According to HSE06, the (001) surface of orthorhombic As1 Cd1 P1 Si1 (No. 24) (terminated by a half-occupied layer of As over CdSi, from the bulk band edges) has a surface electron affinity χ of 3.9 eV.

Experiment gives La2Ni7 (hexagonal Ce2Ni7 type, P63/mmc) a Debye temperature of 280 K (single crystal, calorimetric, relaxation calorimetry). At the r2SCAN level, rhombohedral La₂Ni₇ (remark: metallic, and in good metals electrons carry most of the heat) shows a bulk/shear modulus ratio of 2.75, a longitudinal sound velocity of 4.73 km/s, a transverse sound velocity of 2.34 km/s, an average acoustic velocity of 2.63 km/s, a Debye temperature T_D of 320 K and a κ_ph,min of 0.87 W/(m K).

At the r2SCAN level, CsPuSF2 (Cmcm) shows a size of the S NMR quadrupolar coupling C_Q of 3.05 MHz, a highest zero-field quadrupole resonance frequency of the S nuclei of 1.53 MHz, an electric field gradient V_zz at F of 2.50 ×10²¹ V/m² and a η_Q(F) of 0.05.

At the r2SCAN+D3(BJ) level, 1T-titanium ditelluride (No. 164) shows a lowest zone-center optical phonon frequency (negative if imaginary) of 103.5 cm-1.

According to r2SCAN, Rb2O2H2SeCl4 (Cmc21) has a Rb a-axis RMS displacement at 298 K of 0.192 Å, a root-mean-square displacement of rubidium atoms along b at 298 K of 0.180 Å, an rms displacement of Rb along c at 298 K of 0.174 Å, an O a-axis RMS displacement at 298 K of 0.209 Å, a root-mean-square displacement of oxygen atoms along b at 298 K of 0.197 Å and an rms displacement of O along c at 298 K of 0.169 Å.

At the SevenNet-l3i5 (machine-learned potential) level, trigonal As4 B3 Ga3 P2 (No. 156) shows a volume per atom of 17 Å³ per atom.

At the WC level, hexagonal As2 La2 Pd1 (No. 194) (at p = 1.5 GPa) shows a volume per atom of 24 Å³ per atom.

According to an estimate of Ce³⁺'s light (PBEsol ΔSCF and a learned potential's force constants), tetragonal Ba2 Cl2 H4 Sr1 (No. 139) has an estimated Stokes shift for trivalent cerium of 0.59 eV and an estimated FWHM of each of the two Ce³⁺ emission bands at 300 K of 412 meV.

According to r2SCAN, monoclinic thallium zinc phosphate (No. 4) has a bulk/shear modulus ratio of 2.63, a longitudinal sound velocity of 3.50 km/s, a transverse sound velocity of 1.76 km/s, an average acoustic velocity of 1.97 km/s, a Debye temperature T_D of 238 K and a κ_ph,min of 0.64 W/(m K).

According to HSE06, rhombohedral Gd1 Li1 Te2 (No. 166) has a calculated smallest direct band-gap energy E_g,dir of 1.79 eV and a calculated band gap with SOC of 1.24 eV.

According to Meep, on r2SCAN with the gap of HSE06, cubic As12 Mg20 Si1 (No. 204) has a polarization extinction ratio (PER) of the wire grid at 248 nm of 31.5 dB and a wire-grid transmission for the passed polarisation at 248 nm of 49 %.

At the derived from HSE06, and from the study of self-trapping (r2SCAN, with the carrier's self-interaction removed), with any spin-orbit correction level, monoclinic F20 Ge1 Zn9 (No. 12) shows a calculated band gap (including any spin-orbit correction) minus the self-trapped hole level depth of 1.35 eV.